At the hybrid DFT (HSE06) level, MgSnZnSe3 (magnesium tin zinc selenide) in P3m1, no. 156 (same cell size and shape as CdSnZnSe3) (remark: doubtful) shows a calculated direct gap Eg,dir of 1.057 eV.

According to hybrid DFT (HSE06), Al3InS4Se2 in Cm, no. 8 has a calculated direct gap Eg,dir of 3.262 eV.

According to hybrid DFT (HSE06), Sr2ScNbO6 in Fm-3m has a calculated direct gap Eg,dir of 4.330 eV.

According to hybrid DFT (HSE06), ordered Ba0.25Ca0.75S in P4/mmm, no. 123 has a calculated direct gap Eg,dir of 3.173 eV.

According to DD-r²SCANH, YNaSSe in Cmm2, no. 35 (same cell size and shape as YAgSSe) has a calculated direct gap Eg,dir of 3.436 eV.

At the HISS level, hexagonal antiperovskite Ba3NBi shows a calculated direct gap Eg,dir of 1.704 eV.

According to WC, FeAl3 intermetallic in P4_2/mnm, no. 136 (remark: doubtful: the gap is so narrow that the bands may be crossed or inverted) has a calculated direct gap Eg,dir of 0.683 eV.

According to evGW0@r²SCAN, Cd3Zn3S2Te4 in P3m1, no. 156 ([1-100], [0001] shear strain component = +3.38%) has a calculated direct gap Eg,dir of 1.096 eV.

According to r²SCAN+D3(BJ), the (001) surface of RbNaMgO2 in C2/c (4.6 Å film) has a calculated direct gap Eg,dir of 1.966 eV.

At the RS-DDH level, HfSSe in Pmn2_1, no. 31 shows a calculated direct gap Eg,dir of 1.591 eV.

At the hybrid DFT (HSE06) level, Cs2PbZn2S4 (cesium lead zinc sulfide) in C2/m, no. 12 shows a calculated direct gap Eg,dir of 2.644 eV, an orientationally averaged effective hole mass (harmonic average) of 1.102 mₑ and a median photon energy of the optical transitions of 6.229 eV.

At the DFT (LDA) level, Zn2SeTe in P3m1 shows a calculated direct gap Eg,dir of 0.361 eV. In experiments on ZnSe0.5Te0.5 (alloy, F-43m), the band gap is 2.3 eV.

According to hybrid DFT (HSE06), InAl2BAs4 in Amm2 has a calculated direct gap Eg,dir of 0.639 eV and an orientationally averaged effective hole mass (harmonic average) of 0.192 mₑ.

At the hybrid DFT (HSE06) level, GaB4P4Sb in I-4 shows a calculated direct gap Eg,dir of 2.379 eV.

At the hybrid DFT (HSE06) level, chalcopyrite LiGaSe2 shows a calculated direct gap Eg,dir of 3.155 eV. When LiGaSe2 (I-42d) is measured, the band gap is 3.4 eV (powder, optical band gap).

According to evGW0@r²SCAN, In5AlP4As2 in P3m1 (+2.4% biaxial strain in the (0001) plane) has a calculated direct gap Eg,dir of 1.131 eV.

At the optB86b-vdW level, RbGaC2O6 in R-3, no. 148 (same cell size and shape as RbAlC2O6) shows a calculated direct gap Eg,dir of 4.639 eV.

According to hybrid DFT (HSE06), BaHfN2 (barium hafnium nitride) in I-42d, no. 122 (same cell size and shape as BaTiN2) has a calculated direct gap Eg,dir of 3.496 eV. In experiments on unstrained BaHfN2 (P4/nmm), the smallest direct gap is 2.18 eV (298 K, diffuse reflectance).

At the rev-vdW-DF2 level, TiGeO4 in I-4m2, no. 119 shows a calculated direct gap Eg,dir of 2.556 eV.

According to hybrid DFT (HSE06), Ge in P4_2/mnm, no. 136 has a calculated direct gap Eg,dir of 1.535 eV.

According to MGGAC, Pb3SeTe2 in I4/mmm has a calculated direct gap Eg,dir of 0.923 eV.

At the hybrid DFT (HSE06) level, NbPtGa in F-43m (-1% uniaxial strain along [001]) shows a calculated direct gap Eg,dir of 1.024 eV.

According to DFT (r2SCAN), Al3B4N7 in R3m, no. 160 (pressurized to 10 GPa) has a calculated direct gap Eg,dir of 4.638 eV.

According to hybrid DFT (HSE06), SnTiF6 (tin titanium fluoride) in Fm-3m, no. 225 has a calculated direct gap Eg,dir of 3.795 eV and a median photon energy of the optical transitions of 7.490 eV.

According to MS1, the (100) surface of NaCd2InS4 in I-42m (15.1 Å film) has a calculated direct gap Eg,dir of 1.758 eV.

At the hybrid DFT (HSE06) level, Ga7P5Sb2 in R3m, no. 160 shows a calculated direct gap Eg,dir of 0.520 eV.

At the hybrid DFT (HSE06) level, K2YO6Br in Fm-3m, no. 225 (same cell size and shape as K2YO6I) shows a calculated direct gap Eg,dir of 2.056 eV.

At the hybrid DFT (HSE06) level, B1 SrO (-1.6% [111] uniaxial strain) shows a calculated direct gap Eg,dir of 4.864 eV. Experiment gives unstrained SrO (NaCl structure, Fm-3m) a smallest direct gap of 5.79 eV (2 K, at X).

According to r²SCANh, In3GaAl2As6 (indium gallium aluminum arsenide) in Cm, no. 8 (+2.4% (001) biaxial strain, out-of-plane dimension fixed) has a calculated direct gap Eg,dir of 0.953 eV and a median photon energy of the optical transitions of 4.325 eV.

At the HSE03 level, NaSrLaBr6 (sodium strontium lanthanum bromide) in P3, no. 143 shows a calculated direct gap Eg,dir of 4.973 eV.

According to mTASK, Cs2Sr2SbAs in P4mm, no. 99 has a calculated direct gap Eg,dir of 3.430 eV.

According to DSH, CaB2Se4 in Cccm, no. 66 has a calculated direct gap Eg,dir of 2.760 eV.